Computed values

Task: estimate the r2SCAN+rVV10 result for K3BSe3 (C2/c).
Answer: electron mass (at 9° from the normal to the ab plane) 1.5 m_e, electron mass (along b) 1.8 m_e and electron mass (at 9° from a) 2.6 m_e

Q: What does r2SCAN+rVV10 give for zinc metavanadate (ZnV2O6) (Ccce)?
A: The volume is 12 Å³ per atom.
Experimentally, ZnV2O6 (C2) has a volume of 11.07 Å³/atom (diffraction).

Task: estimate the PBEsol result for Ca2MgSbAs (Cmc21) (remark: without LO-TO splitting).
Answer: highest zone-center phonon frequency 293 cm⁻¹

Task: estimate the TASK result for Ag2ZnPbS4 (I-4).
Answer: calculated smallest direct gap 0.311 eV

Task: estimate the r2SCAN+rVV10 result for Ca5PbBr12 (C2/m).
Answer: nearest neighbours (Ca–Br) 2.89 Å and nearest neighbours (Pb–Br) 3.02 Å

Task: estimate the HSE06 result for UTiF7 (P21).
Answer: sizes of the largest moments within atomic spheres (U) 1.69 μB and sizes of the largest moments within atomic spheres (Ti) 0.70 μB

Q: What does r²SCAN give for Ag7Zn2Al2 (Imm2)?
A: The absorption of a small sphere in water (400 to 700 nm) is 17 μm²/μm³ and the absorption of a small sphere in water (700 to 1350 nm) is 2.7 μm²/μm³.

Task: estimate the r2SCAN+rVV10 result for Rb6NbP4 (P63mc).
Answer: formation energy -0.5 eV per atom

Q: What does r2SCAN+SOC give for FePd9Bi2 (P4/mmm)?
A: The spin magnetisation is 0.26 T.

Task: estimate the PBEsol result for zinc oxide (ZnO) (P3m1) ((0001) plane strained biaxially by +3.6%).
Answer: volume 12 Å³ per atom
Experimentally, unstrained ZnO (P63mc) has a volume of 11.90 Å³/atom (293 K, diffraction).

Q: What does PBEsol0 give for In3GaP2As2 (Amm2)?
A: The calculated band gap is 1.4 eV.

Q: What does r2SCAN shifted to the HSE06 gap give for CaAg2TiF8 (P2/m)?
A: The onset of direct absorption at 1 per μm is 3.52 eV, the calculated onset above band gap is 0.10 eV, the onset of direct absorption at 10 per μm is 3.69 eV, the direct absorption at 589 nm is 0.00 per μm and the efficiency of an ideal solar cell 0.5 μm thick by direct absorption is 1.1 %.

Task: estimate the PBEsol result for LaTaO4 (Cmc21).
Answer: lowest optical phonon at the zone centre (negative if imaginary) 57.21 cm⁻¹

Q: What does revPBE+D3 give for Ag7PbP3S12 (P21/c)?
A: The lattice constant a is 10.653 Å, the lattice constant b is 9.583 Å, the lattice constant c is 20.864 Å and the cell angle β is 118.68 degrees.

Task: estimate the SevenNet-0 (machine-learned potential) result for a neutral Pb interstitial (Pb(i)) in Ba3Ti2PbO9 (P-3m1) (30-atom simulation cell, with respect to the elemental phases).
Answer: formation energy 5.0 eV

Q: What does Meep, on r2SCAN give for rock-salt scandium bismuthide (Fm-3m) (gap: HSE06)?
A: The mask's difference in best focus between two pitches is 10.0 nm and the contrast of the mask's dense lines is 93.5 %.

Task: estimate the r²SCAN result for Y5InAl2 (I4/mcm).
Answer: log moment slope with log volume 0.83 and hydrostatic bulk modulus 55.5 GPa

Q: What does r2SCAN+rVV10 with HSE06 band edges give for the trigonal praseodymium(III) oxide (0001)/tetragonal barium titanate (100) heterointerface (remark: 4f levels left out)?
A: The valence offset (film less substrate) is 0.301 eV and the conduction offset (film less substrate) is 2.21 eV.

Q: What does MS-PBEl give for Ti3C2N (I4/mmm)?
A: The formation energy is -1.2 eV per atom.

Task: estimate the HSEsol result for hexagonal tungsten carbide.
Answer: volume 10 Å³ per atom
Experiment gives WC (P-6m2) a volume of 10.38 Å³/atom (diffraction).

Task: estimate the HSEsol, of the electrons alone, at long wavelengths result for chalcopyrite silver aluminum selenide (I-42d).
Answer: birefringence 0.057 and refractive index 2.446
As measured, it has a refractive index of 2.47 (chalcopyrite).

Q: What does r2SCAN+rVV10 give for Ba3Sr3Sb4As2 (P-62m)?
A: The quadrupole coupling size (Sr) is 10.9 MHz, the highest NQR line (Sr) is 1.70 MHz, the field gradient Vzz (Sb) is 48.7 ×10²¹ V/m², the field gradient's asymmetry (Sb) is 0.00, the quadrupole coupling size (Sb) is 640 MHz and the highest NQR line (Sb) is 192 MHz.

Q: What does r2SCAN+U give for Ca2FeWO6 (P1)?
A: The bulk over shear modulus is 2.82, the longitudinal sound speed is 5.64 km/s, the transverse sound speed is 2.77 km/s, the mean sound speed is 3.11 km/s, the Debye temperature is 404 K and the minimum lattice thermal conductivity is 1.2 W/(m K).

Q: What does r²SCAN give for Sr3CaCu2O6 (Cm) (300 K)?
A: The frequency below which heat is carried (50%) is 72 cm-1 and the frequency below which heat is carried (90%) is 181 cm-1.

Q: What does r²SCAN give for ZrNbW (Imma)?
A: The mean Bader basin volume (Zr) is 15.6 Å³, the mean Bader basin volume (Nb) is 18.6 Å³ and the mean Bader basin volume (W) is 23.6 Å³.

Q: What does r²SCAN give for Pt5AuZn4 (P4/mmm)?
A: The shear modulus is 59.3 GPa, the Young's modulus is 162 GPa, the Poisson ratio is 0.36, the density is 16.3 g/cm³, the hydrostatic bulk modulus is 198 GPa and the universal anisotropy index is 1.0.

Q: What does PBEsol give for CuAu-ordered copper aluminum diselenide (remark: without LO-TO splitting)?
A: The highest zone-center phonon frequency is 383 cm⁻¹.

Q: What does r2SCAN+U give for SrCo3(PO4)3 (Imma)?
A: The hole mass (along c) is 2.1 m_e, the hole mass (along a) is 5.0 m_e and the hole mass (along b) is 39 m_e.

Q: What does r2SCAN+rVV10 give for BaCaAu2Sb2 (P-3m1)?
A: The shear modulus is 32.4 GPa, the Young's modulus is 81.7 GPa, the Poisson ratio is 0.26, the density is 8.18 g/cm³, the hydrostatic bulk modulus is 51.5 GPa and the universal anisotropy index is 0.86.

Task: estimate the HISS+SOC result for BaSrCo2Rh4In8 (P2/m) (remark: doubtful: the run may have ended in a false, metastable or unconverged electronic or spin state).
Answer: density of states within about 0.4 eV of the Fermi level 0.384 states/eV per atom

Task: estimate the r2SCAN+rVV10 result for a neutral vacant H site (Va(H)) (site 4 of 4) in H4MnPO5F (P-1) (24-atom simulation cell, with respect to the elemental phases).
Answer: formation energy 1.4 eV

Q: What does r2SCAN+SOC give for BaPd2S3 (P41212)?
A: The valence spin splitting is 0.00 meV and the conduction spin splitting is 2 meV.